DFT results

Calculations on CeNi4B in P6/mmm, no. 191 with GGA-PBE yield a theoretical density of 8.41 g/cm^3, a signed distance to the hull of all other phases (positive above) of -19 meV/atom, a cohesive energy per atom of 5.40 eV atom⁻¹ and a total DOS at the Fermi energy of 0.90 per eV per atom. Calculations on CoPtNi2Si4 in P2_1/m, no. 11 with GGA-PBEsol yield a formation energy per atom of -0.62 eV atom⁻¹. Calculations on LiNi2Al4 in R-3m, no. 166 with r²SCAN yield an intraband plasma energy at the r2SCAN level of 7.36 eV, a line resistivity at 8 nm linewidth and 300 K (square cross-section, r2SCAN) of 15.3 μΩ·cm, a ρph(77 K) from Ziman's resistivity formula of 0.61 μΩ·cm, a temperature coefficient of resistivity (TCR) due to electron-phonon scattering at 300 K, calculated with r2SCAN of 0.40 % per K, a Drude momentum relaxation time at T = 300 K calculated with r²SCAN of 15.2 fs and a resistivity anisotropy ρ_max/ρ_min (r2SCAN) of 1.22. Calculations on GdPt4In in F-43m, no. 216 with r²SCAN yield a V/N of 18.3 Å³ per atom. With WC, we obtain for SiGe in P-6m2, no. 187 a formation energy per atom of 0.03 eV atom⁻¹. Calculations on LiYCo2 in Pmma, no. 51 with r²SCAN yield a maximum local magnetic moment of 1.83 μ_B, a Js of 0.00 T, a magnitude of the spin polarization at the Fermi level of 0.0 % and an energy change from FM to the most stable non-FM ordering of -9 meV per magnetic atom. Calculations on HBr phase III with DFT-LDA yield a 1/α at 30.4 nm (TDDFT) of 142.2 nm, a 1/α at 58.4 nm (TDDFT) of 15.5 nm, a reflectance at a wavelength of 30.4 nm from time-dependent density functional theory of 0.23 %, a reflectance at a wavelength of 58.4 nm from time-dependent density functional theory of 5.0 % and an absorption length ratio L_abs(30.4 nm)/L_abs(58.4 nm) of 9.1. Experiment gives PbWO4 (I41/a) a band gap of 4.7 eV (thermoluminescence and photocurrent). With GGA-PBEsol, we obtain for scheelite-type PbWO4 in I4_1/a, no. 88 a calculated direct band gap of 3.193 eV. Calculations on the point defect F(H) (14-fold site) in La2H5 in I4_1/amd, no. 141 (5% F-doped) with WC yield a DOS within ~0.4 eV of EF of 0.179 states/eV per atom. Calculations on TaNbN in P3m1, no. 156 with r²SCAN yield a θD from elastic constants of 438.6 K. With r2SCAN+D4, we obtain for S2O3F2 in P1, no. 1 a calculated band gap Eg of 3.96 eV. In experiments on Na3Y(CO3)3 (Ama2), the volume is 11.75 Å³/atom (293 K, diffraction). With HSE, we obtain for Na3Y(CO3)3 in Ama2, no. 40 a V/N of 11.9 Å³ per atom. Calculations on NaLi2P in Pmmn, no. 59 with r²SCAN yield a calculated band gap Eg of 1.35 eV. Calculations on Cs3Co2Fe2O8 in C2, no. 5 with r2SCAN+U yield a net spin moment of 0.07 μ_B/atom. Calculations on HfNbCN in P3m1, no. 156 with GGA-PBEsol yield a formation energy per atom of -1.16 eV atom⁻¹. Calculations on YHfTaO6 in C2/c, no. 15 with HSE yield a V/N of 11.9 Å³ per atom.